DFT results

With DFT-r2SCAN, we obtain for BaPd4Zn8 [I4/mmm] a DOS(EF) of 0.39 per eV per atom.
Calculations on rhombohedral Ba3W2O9 [R-3c, no. 167] with DFT-r2SCAN yield an optical dielectric constant calculated with r2SCAN of 3.91.
With DFT-r2SCAN, we obtain for Sr3Mg7Ga4 [C2/m] a minimum magnesium–gallium bond distance d_min of 2.82 Å and a minimum strontium–gallium bond distance d_min of 3.29 Å.
Calculations on a silver(111) contact to ML tin monosulfide with r²SCAN+rVV10 with HSE06 band edges (remark: this method failed a lab check: a barrier's change between two contacts, against spectra) yield an electron barrier height of 0.839 eV and a hole barrier height of 1.30 eV.
Calculations on La2Cu3AuSn4 [P-4m2] with DFT-r2SCAN yield an ε2^inter(3 eV) of 13 and an ε2^inter(5 eV) of 7.5.
With DFT-HSE06, we obtain for GeSi2C2Sn [I-4m2] a theoretical band-gap energy of 0.00 eV.
With r²SCAN+rVV10, we obtain for trigonal NaMgSbCl6 [P-31c, no. 163] a volume of 25.1 Å^3/atom.
With r²SCAN+rVV10, we obtain for a cubic chromium nitride (100)/chalcopyrite copper indium telluride (103) junction a work per unit area to separate the interface into two free surfaces of 0.94 J/m^2, a shortest distance across the interface of 1.95 Å and an interfacial dipole of -0.87 eV.
With DFT-r2SCAN, we obtain for monoclinic Sr2Ca3Au2 [C2/m, no. 12] a strontium 4d density of states at the Fermi energy per eV per strontium atom of 0.82, a calcium 3d density of states at the Fermi energy per eV per calcium atom of 0.53 and a gold 5d density of states at the Fermi energy per eV per gold atom of 0.036.
Calculations on B2 AuZn [Pm-3m] with DFT-r2SCAN yield an ε2^inter(0.5 eV) of 8.7, an ε2^inter(0.75 eV) of 17, an ε2^inter(1 eV) of 12, an ε2^inter(1.25 eV) of 5.4, an ε2^inter(1.5 eV) of 4.5 and an ε2^inter(2 eV) of 11.
As measured, ErVO4 (I41/amd) has a C33 of 313 GPa (Brillouin scattering), a C44 of 50.1 GPa (Brillouin scattering) and a C66 of 17.7 GPa (Brillouin scattering). With DFT-r2SCAN, we obtain for zircon ErVO4 a C33 of 328 GPa, a C44 of 50.4 GPa and a C66 of 21.2 GPa.
With DFT-PBEsol, we obtain for trigonal Sm2CN2O2 [P-3m1, no. 164] a net magnetization of 1.43 Bohr magnetons per atom.